{"compound": "SnGa₂MgN₄", "space_group": "Pmm2", "method": "PBEsol", "remark": "doubtful", "harmonic mean of the directional hole effective masses [m_0]": 1.209}
{"compound": "SrMgTl2Cl6", "space_group": "R-3", "method": "HSE06", "remark": "doubtful", "harmonic mean of the directional hole effective masses [m_0]": 3.227}
{"compound": "AsNbO₄", "space_group": "I4₁/a", "method": "PBEsol", "harmonic mean of the directional hole effective masses [m_0]": 1.003}
{"compound": "AuGaS2", "space_group": "Cc", "method": "EV93", "harmonic mean of the directional hole effective masses [m_0]": 0.502}
{"compound": "Cs₂GeCl₃Br", "space_group": "I4mm", "method": "r2SCAN+D3(BJ)", "harmonic mean of the directional hole effective masses [m_0]": 0.220}
{"compound": "ZnMgLi₂K₂Te₄", "space_group": "Cm", "method": "LDA", "harmonic mean of the directional hole effective masses [m_0]": 0.485}
{"compound": "SnHfZn₂O₆", "space_group": "P2₁/c", "method": "TASK", "remark": "doubtful", "harmonic mean of the directional hole effective masses [m_0]": 1.709}
{"compound": "K2InBiCl6", "space_group": "R3", "method": "PBEsol", "harmonic mean of the directional hole effective masses [m_0]": 0.403, "VRH shear modulus G [GPa]": 5.15, "aggregate Young's modulus Y (VRH) [GPa]": 14.09, "C11 [GPa]": 26.68, "C12 [GPa]": 17.35}
{"compound": "carbon diselenide", "space_group": "P4₂/mnm", "system": "under 4.5 GPa", "method": "GLLB-SC", "remark": "doubtful", "harmonic mean of the directional hole effective masses [m_0]": 0.493}
{"compound": "Hg₃PbSe₂Te₂", "space_group": "Cm", "method": "r2SCAN", "remark": "doubtful", "harmonic mean of the directional hole effective masses [m_0]": 0.255}
{"compound": "sodium tin bromide", "space_group": "Cmc2₁", "method": "HLE16", "remark": "doubtful", "harmonic mean of the directional hole effective masses [m_0]": 2.437}
{"compound": "InScTe₃", "space_group": "Cmc2₁", "method": "r2SCAN+D3(BJ)", "harmonic mean of the directional hole effective masses [m_0]": 0.413}
{"compound": "Zr₄N₂O₅", "space_group": "I4cm", "method": "TASK", "harmonic mean of the directional hole effective masses [m_0]": 1.637}
{"compound": "C₇H₅NO₅", "space_group": "P-1", "method": "r2SCAN+D3(BJ)", "harmonic mean of the directional hole effective masses [m_0]": 2.906}
{"compound": "AgRb₂Br₇", "space_group": "I4/mmm", "method": "r2SCAN", "remark": "doubtful", "harmonic mean of the directional hole effective masses [m_0]": 0.398}
{"compound": "SnHgK₂Se₄", "space_group": "I-42m", "method": "HLE16", "harmonic mean of the directional hole effective masses [m_0]": 1.339}
{"compound": "BiIn₂LaS₄", "space_group": "P2/m", "method": "r2SCAN", "harmonic mean of the directional hole effective masses [m_0]": 0.430, "maximum zone-centre phonon frequency ω_max of the modelled cell [1/cm]": 258.6}
{"compound": "Zn2SSe", "space_group": "Cm", "system": "+1% uniaxial strain along [100]", "method": "LDA", "harmonic mean of the directional hole effective masses [m_0]": 0.349}
{"compound": "AlBeSiPN₂", "space_group": "Cc", "method": "HSE06", "harmonic mean of the directional hole effective masses [m_0]": 0.819}
{"compound": "Sc₂Si₄O₁₁", "space_group": "P-1", "method": "r2SCAN+D3(BJ)", "remark": "doubtful", "harmonic mean of the directional hole effective masses [m_0]": 5.668}
{"compound": "ZrLiCsF₆", "space_group": "P312", "system": "(0001) biaxial strain, ε = +3%", "method": "r2SCAN", "harmonic mean of the directional hole effective masses [m_0]": 2.846, "E(ε) − E(0) [meV per atom]": 4.416, "average in-plane normal stress (+ tensile, − compressive) [GPa]": 1.455}
{"compound": "Hg₂Mg₂SSe₃", "space_group": "P3m1", "method": "GLLB-SC", "harmonic mean of the directional hole effective masses [m_0]": 0.250}
{"compound": "Rb₂SiH₅F", "space_group": "I4mm", "method": "PBEsol", "harmonic mean of the directional hole effective masses [m_0]": 1.371}
{"compound": "Al₂GaP₂N", "space_group": "Imm2", "method": "LAK", "harmonic mean of the directional hole effective masses [m_0]": 0.386}
{"compound": "C₃₂H₃₀O₈S₂", "space_group": "P-1", "method": "v2-sregTM", "remark": "doubtful", "harmonic mean of the directional hole effective masses [m_0]": 5.424}
{"compound": "3R-molybdenum disulphide", "system": "applied [1-100]–[0001] shear of +1.5%", "method": "rev-vdW-DF2", "harmonic mean of the directional hole effective masses [m_0]": 0.751, "E(ε) − E(0) [meV per atom]": 0.236, "shear stress component [GPa]": 0.294, "lab value": "unstrained MoS2 (2H, P63/mmc): hole mass 0.8 m_e (in the basal plane, 20 K, ARPES)"}
{"compound": "Zn₂MgS₂Te", "space_group": "Imm2", "method": "PBEsol", "harmonic mean of the directional hole effective masses [m_0]": 0.558, "VRH shear modulus G [GPa]": 22.08, "aggregate Young's modulus Y (VRH) [GPa]": 59.01, "Poisson's ratio (Voigt–Reuss–Hill average)": 0.336, "vL (polycrystal) [km s⁻¹]": 4.644}
{"compound": "TiLuNO₂", "space_group": "Imma", "method": "r2SCAN", "harmonic mean of the directional hole effective masses [m_0]": 0.314, "median optical transition energy [eV]": 4.873}
{"compound": "TlCaSbBr₃Cl₃", "space_group": "P1", "method": "LDA", "harmonic mean of the directional hole effective masses [m_0]": 1.513}
{"compound": "Mg₅ZnSe₄Te₂", "space_group": "P3m1", "method": "r2SCAN", "harmonic mean of the directional hole effective masses [m_0]": 0.539}
{"compound": "HfZrTiO6", "space_group": "I4mm", "method": "r2SCAN+rVV10", "remark": "doubtful", "harmonic mean of the directional hole effective masses [m_0]": 0.647}
{"compound": "C6H5BrN2", "space_group": "P-1", "system": "at 4 GPa", "method": "HSE06+D3", "remark": "doubtful", "harmonic mean of the directional hole effective masses [m_0]": 5.123}